Calculated properties

When N4I [Pna2_1] is calculated with r2SCAN+rVV10, the volume is 26.2 Å³/atom.
When USb2O6 [C2/m] (T/K = 600) is calculated with r2SCAN+rVV10, the lattice thermal conductivity is 2.8 W/(m K), the isotopically pure lattice thermal conductivity is 2.8 W/(m K), the lattice thermal conductivity in 100 nm grains is 2.3 W/(m K), the lattice thermal diffusivity is 1.0 mm²/s, the isochoric heat capacity is 2.63 MJ/(m³ K) and the heat capacity weighted anharmonic linewidth percent of frequency is 6.4.
We ran r²SCAN on La3ZrN4 [Cmmm] and found that its plasma frequency is 4.08 eV, its rms Fermi velocity is 7.45 ×10⁵ m/s, its resistivity times mean free path is 22.1 ×10⁻¹⁶ Ω m², its lowest plasma frequency is 3.84 eV, its highest plasma frequency is 4.21 eV and its resistivity times mean free path along best axis is 21.3 ×10⁻¹⁶ Ω m².
We ran r2SCAN+rVV10 on cubic ScAs(100) on cubic TmNiSb(100) (remark: this method failed a lab check: work of separation) and found that its work of separation is 1.72 J/m².
When SrCoZr2N4 [Cmcm] is calculated with r²SCAN, the energy above hull is 0.0 meV/atom, the cohesive energy is 5.99 eV/atom and the density is 6.16 g/cm³.
We ran r2SCAN+rVV10 on Cs2RhCl4F2 [C2/m] and found that its electron mass (at 6° from c) is 10 m_e, its electron mass (at 6° from the normal to the bc plane) is 15 m_e and its electron mass (along b) is 20 m_e.
We ran r²SCAN on the (10-10) surface of silicon carbide (SiC) [P6_3] and found that its surface energy is 2.77 J/m2. When SiC (phase not stated) is measured, the mean surface energy is 2.8 J/m² (ceramic).
We ran HSE06 on a S_{N} center (next to 3 Hf and 3 Sc) in Sc4Hf3TaN8 [R-3m] (1-in-16 replacement) and found that its substitution energy is 2.80 eV.
When CaMgCu2Ga2 [P-3m1] is calculated with r²SCAN, the interband ε2 (3 eV) is 13 and the interband ε2 (5 eV) is 6.1.
We ran PBEsol on CuIrSnS4 [Imma] and found that its lowest optical phonon at the zone centre (negative if imaginary) is 74.55 cm⁻¹.
When hexagonal lanthana is calculated with BLYP, the formation energy is -3.55 eV/atom. Measurements on La2O3 (P-3m1) find a formation enthalpy of -1793.7 kJ/mol, or -3.7181 eV/atom (A-type, 298 K).
We ran HSE06 on ScCrW4 [Cm] (pressure: 1.5 GPa) and found that its calculated band gap is 0.00 eV.
When trigonal CaMg2N2(0001) on cubic SiC2N4(111) is calculated with r2SCAN+rVV10, the shortest distance across is 1.65 Å.
We ran r2SCAN+rVV10 on PtGeTe4 [C2/m] and found that its calculated band gap with spin-orbit coupling is 0.00 eV.
When MgZrRhCu [F-43m] is calculated with r²SCAN, the interband ε2 (3 eV) is 21 and the interband ε2 (5 eV) is 9.0.
When GaAl3P4 [Pmm2] (+0.75% biaxial strain in the (100) plane) is calculated with GW (G₀W₀@r2SCAN), the calculated band gap is 2.44 eV.
We ran a hybrid's calculation of manganese's light (HSE06 ΔSCF on r2SCAN+U's structure, scaled to measurement) on ZnPtO3 [R-3] (remark: relaxed in a mixed state, so perhaps too high) and found that its energy of Mn²⁺'s emission is 1.521 eV.
When barium superoxide (Ba(O2)2) [P2_1/c] is calculated with r2SCAN and HSE06, the static dielectric constant is 7.7.
We ran r²SCAN on F on an interstitial site at the C54-TiSi2(010)/Si(001) interface (incorporated dose: 1.35x10^14 at/cm2) (remark: another sort of site lies lower; an idealized interface; this method failed its lab check) and found that its electron barrier is 0.19 eV and its hole barrier is 0.59 eV.
We ran HSE06 on RbTlNpSe3 [P2_1/m] and found that its calculated least direct gap is 1.81 eV.
We ran r2SCAN+rVV10 on Tl2UPu2Se6 [C2/m] and found that its magnetic moment is 1.09 μB/atom.
When Ga2BAs3 [I-4m2] is calculated with HSE06, the calculated smallest direct gap is 1.369 eV.
We ran r²SCAN on YMg2Ga2 [I4/mmm] and found that its field gradient Vzz (Ga) is -0.31 ×10²¹ V/m², its field gradient's asymmetry (Ga) is 0.00, its quadrupole coupling size (Ga) is 1.28 MHz and its highest NQR line (Ga) is 0.642 MHz.
When Ag5(PO4)Se [P4/nmm] is calculated with GW (G₀W₀@r2SCAN), the calculated least direct gap is 1.83 eV, the quasiparticle weight at valence top is 0.76, the quasiparticle weight at conduction bottom is 0.79, the calculated band gap with spin-orbit coupling is 1.52 eV and the calculated least direct gap with spin-orbit coupling is 1.79 eV.
We ran r2SCAN+rVV10 on tetragonal Ga2AsP(100) [zincblende (110)] on tetragonal ZnGeAs2(110) and found that its work of separation is 1.83 J/m², its shortest distance across is 2.33 Å and its interface dipole is 0.00 eV.
When MnFe2F6 [P4_2/mnm] is calculated with r2SCAN+U shifted to the HSE06 gap, the refractive index at long wavelengths is 1.54, the electronic permittivity is 2.36, the refractive index at 589 nm is 1.55, the birefringence at long wavelengths is 0.009, the birefringence at 589 nm is 0.009 and the Abbe number is 55.
We ran r²SCAN on Ag3SbO4 [P-43n] (uniaxial [110] strain of -1%) and found that its volume is 15.4 Å³/atom.
We ran the bands' velocities (r2SCAN, with PBEsol's spin-orbit correction) on MgHfH4 [R-3m] (spin-orbit: if heavy) and found that its plasma energy in r2SCAN, with any correction for spin-orbit coupling is 4.83 eV.
When IrPtSi2 [Pmc21] is calculated with r²SCAN, the resistivity times mean free path along worst axis is 46.4 ×10⁻¹⁶ Ω m².
When orthorhombic yttrium orthoaluminate is calculated with the RPA on the bulk modulus (on r2SCAN's orbitals), the bulk modulus by the RPA is 210 GPa. As measured, it has a bulk modulus of 192 GPa.
We ran sX-LDA on 1T-tantalum diselenide (uniaxial [1-100] strain of +2%) and found that its calculated band gap is 0.00 eV. Experiment gives unstrained TaSe2 (2H, P63/mmc) a band gap of 0 eV (a metal, no gap).
When Rb2SrAs2O7 [C2/c] is calculated with r²SCAN, the r2SCAN gap without the coupling is 4.43 eV.